Formula; Space group; System; Functional; Remark; Result; experimental value
SnMoF5; C2/c; -; r2SCAN+U; -; distance to the next valence band of its spin 0.19 eV; -
Ir₉MnCr₂; #2; -; r2SCAN; -; "states at the Fermi level per eV per atom of its element (Cr 3d) 0.74; states at the Fermi level per eV per atom of its element (Mn 3d) 0.50; states at the Fermi level per eV per atom of its element (Ir 5d) 0.74"; -
FeTi; #221; electrons; r2SCAN with spin–orbit coupling; The undoped crystal's own electrons and holes change the coefficient by 10 μV/K or more up to 10²¹ per cm³ at 300 K, up to 10²¹ at 600 K and up to 10²¹ at 900 K, and the second set's often at heavier doping and lower temperature too. Those values, of which some even have their sign reversed, hang on the overlap, and on giving electrons and holes the same relaxation time. HSE06 gives these bands no gap; "Seebeck coefficient at 300 K (doping 1e+18 per cm³) 4 μV/K; Seebeck coefficient at 300 K (doping 1e+19 per cm³) 4 μV/K; Seebeck coefficient at 300 K (doping 1e+20 per cm³) 4 μV/K; Seebeck coefficient at 300 K (doping 1e+21 per cm³) 4 μV/K"; -
Ba2ZrTiO6; Fm-3m; -; HSE06; -; "computed least direct gap 3.87 eV; computed band gap with spin-orbit coupling 3.85 eV"; Ba2ZrTiO6 (alloy, Pm-3m): band gap = 3.3 eV (diffuse reflectance)